{"formula": "AcCrO4F", "sg": "C2/m", "xc": "r²SCAN", "electron effective mass [m₀]": 2.70}
{"formula": "Ba6BiSb2As", "sg": "P21/c", "case": "121Sb Mössbauer effect", "xc": "r2SCAN+rVV10", "Sb isomer shift δ (vs. InSb) [mm/s]": 0.85, "eQV_zz(Sb) [mm/s]": 3.00, "Vzz(Sb) [×10²¹ V/m²]": -6.83, "quadrupole asymmetry parameter for antimony": 0.61}
{"formula": "(331) Heusler Co2TiAl surface", "xc": "r²SCAN", "surface energy [J m⁻²]": 2.80}
{"formula": "K2CuBr3", "sg": "Pnma", "xc": "r2SCAN+rVV10", "elastic stiffness constant C11 [GPa]": 36.4, "elastic stiffness constant C12 [GPa]": 9.9, "elastic stiffness constant C13 [GPa]": 13.6, "elastic stiffness constant C22 [GPa]": 37.0, "elastic stiffness constant C23 [GPa]": 18.4, "elastic stiffness constant C33 [GPa]": 35.4}
{"formula": "face-centered cubic Al(110) on cubic SrTe(100), lattice match 2", "xc": "r2SCAN+rVV10 with HSE06 band edges", "remark": "this method failed a lab check: a barrier's change between two metals on one substrate", "n-type Schottky barrier [eV]": 0.783, "p-type Schottky barrier [eV]": 1.41}
{"formula": "TiAu2Zn2", "sg": "Cmcm", "xc": "r²SCAN", "unscreened Drude plasma frequency ħω_p [eV]": 3.78, "lowest unscreened intraband plasma energy over electric-field directions [eV]": 2.39, "lowest-energy plasmon [eV]": 12.40, "solar-weighted absorptance of an optically thick sample [%]": 44, "visible transmittance T_vis at a film thickness of 10 nm [%]": 26, "spectral width of the indefinite-permittivity range [eV]": 0.00}
{"formula": "C8H11N3O3S", "sg": "P-1", "xc": "r2SCAN+rVV10 shifted to the HSE06 gap", "principal refractive index at 589 nm (axis inclined 38° to c)": 1.57, "refractive index at 589 nm for light polarized at 27° to a": 1.78, "RI at 589 nm (vibration direction 55° from b)": 1.81}
{"formula": "hcp Fe", "case": "+2% axial strain in the [1-100] direction", "xc": "r²SCAN", "calculated Eg [eV]": 0.00, "experiment": "unstrained Fe (Im-3m): band gap = 0 eV (a metal, no gap)"}